Computed values

## Cs2AuSn2 in C2/c
r²SCAN results
solar-weighted absorptance of a planar surface: 66 %
LSPR quality factor −ε′/ε″ (λ = 555 nm): 0.00
reflectance R at λ = 555 nm: 32 %
daylight transmittance at a film thickness of 10 nm: 41 %
reflectance difference between polarizations at 555 nm: 24 points

## Tl2AgGaF6 in Fm-3m
r²SCAN+rVV10 results
D_calc: 7.47 g/cm^3
cohesive energy per atom: 3.87 eV atom⁻¹

## KCaH3 in Pnma
HSE06 results
theoretical Eg: 4.52 eV

## Lu3C4 in P4/mmm
r²SCAN results
D_calc: 10.01 g/cm^3
E_hull (compound itself excluded from the hull): 38 meV/atom
cohesive energy per atom: 6.68 eV atom⁻¹
electronic density of states at the Fermi level N(EF): 0.25 per eV per atom

## CsBaInTe3 in Cmcm
PBE results
magnetic moment: 0.00 μB per atom

## GeB2O5 in C2221
r²SCAN results
D_calc: 2.71 g/cm^3
cohesive energy per atom: 6.04 eV atom⁻¹

## NaBiS2 in R-3m
PBEsol results
mean atomic volume: 23.4 Å³/atom

## PbFCl-type CaBrF in P4/nmm
DD-r²SCANH with spin-orbit coupling results
bandgap difference (lowest direct − fundamental, DD-r2SCANH): 0.00 eV

## InAl2P2Sb in I-4m2
PBEsol results
harmonic mean of the directional hole effective masses: 0.207 mₑ
G_VRH: 34.78 GPa
polycrystalline Young's modulus (Hill): 89.01 GPa
second-order elastic constant C11: 121.6 GPa
second-order elastic constant C12: 28.97 GPa

## L12 TiZn3
r²SCAN results
mean atomic volume: 14.6 Å³/atom
experiment: volume 15.20 Å³/atom (diffraction)

## BaYInTe3 in C2/m
PBE results
magnetic moment: 0.00 μB per atom

## CoMnSe2 in Pc
r²SCAN+rVV10 results
largest atom-resolved magnetic moment: 3.93 Bohr magnetons
saturation magnetization: 0.00 T
energy advantage of parallel spin alignment over the best alternative arrangement: -191 meV per magnetic atom

## Ni2MnAl in Fm-3m
r²SCAN results
D_calc: 6.91 g/cm^3
E_hull (compound itself excluded from the hull): -14 meV/atom
cohesive energy per atom: 4.53 eV atom⁻¹
electronic density of states at the Fermi level N(EF): 0.77 per eV per atom

## rock-salt NaBr in Fm-3m
PBEsol results
G_VRH: 12.16 GPa
polycrystalline Young's modulus (Hill): 30.71 GPa
second-order elastic constant C11: 45.62 GPa
second-order elastic constant C12: 9.52 GPa
second-order elastic constant C44: 9.29 GPa
highest Γ-point phonon frequency of the simulation cell: 151.3 cm^-1
experiment: shear modulus 11.41 GPa (rock salt, 300 K, Hill average of single-crystal constants, ultrasonic pulse), Young's modulus 30 GPa (polycrystal, 298 K), C11 38.7 GPa (rock-salt, single crystal, 293 K), C12 10.01 GPa (cubic, single crystal, 300 K), C44 9.98 GPa (300 K)

## Pt4Ge3P in Pm
PBE results
mean atomic volume: 16.7 Å³/atom

## TiAsSe in C2/m
r²SCAN+rVV10 results
bulk modulus B0: 109 GPa

## D022 VAl3 in I4/mmm, +3% biaxial strain in the (001) plane, other dimensions held
PW91 results
remark: doubtful
DOS near EF (about ±0.2 eV): 0.231 states/eV per atom

## Cs2In2ClF5 in I4mm
r²SCAN+rVV10 results
magnetic moment: 0.00 μB per atom

## LuCo4B4 in P42/nmc
r²SCAN results
magnetic moment: 0.00 μB per atom

## NaSn2As3 in Cmc21
PBEsol results
ΔEf: -0.08 eV atom⁻¹

## CuZnSe2 in R3m
PBEsol results
DOS near EF (about ±0.2 eV): 0.476 states/eV per atom
mean Fermi velocity ⟨vF⟩: 4.589 10⁵ m/s

## AgPaSe3 in Cmc21
r²SCAN+D4 results
magnetic moment: 0.00 μB per atom

## TaSSe in P63mc, 2D sheet, N = 4 layers
vdW-DF-C09 results
cleavage energy: 0.55 J/m^2

## LaRh6As4 in P-6m2
r²SCAN results
mean atomic volume: 15.9 Å³/atom

## NaLa2AuO4 in C222
r²SCAN results
magnetic moment: 0.00 μB per atom

## BaSrBi in I4/mmm
r²SCAN+rVV10 results
D_calc: 5.72 g/cm^3
E_hull (compound itself excluded from the hull): -13 meV/atom
cohesive energy per atom: 3.26 eV atom⁻¹
electronic density of states at the Fermi level N(EF): 0.21 per eV per atom

## KHfTiN3 in I4mm
r²SCAN results
mh* along the heaviest direction: 1.00 mₑ
hole DOS mass: 1.40 mₑ
energy separation to the next band at the valence band maximum: 0.00 eV
smallest separation ΔE_min to the next band for near-edge hole states: 0.00 eV

## cubic BaZrO3, As replacing O (As_O), x_As = 4.17%
PBE0@PBE results
remark: doubtful
theoretical maximum bandgap in the neighbourhood of the Fermi energy: 1.823 eV
experiment: undoped BaZrO3 (cubic perovskite, Pm-3m): band gap 5.3 eV

## LaBC5 in Amm2
r²SCAN results
ΔEf: -0.24 eV atom⁻¹

## BaBePH in P3m1
r²SCAN results
D_calc: 4.25 g/cm^3
E_hull (compound itself excluded from the hull): -8 meV/atom
cohesive energy per atom: 3.70 eV atom⁻¹

## Sr3CoO5 in P63mc
r²SCAN+U results
remark: the magnetic order is undecided
largest atom-resolved magnetic moment: 3.02 Bohr magnetons
saturation magnetization: 0.39 T
energy advantage of parallel spin alignment over the best alternative arrangement: 0.0 meV per magnetic atom

## TaMo2Pt in P42/mmc
PBEsol results
theoretical Eg: 0.00 eV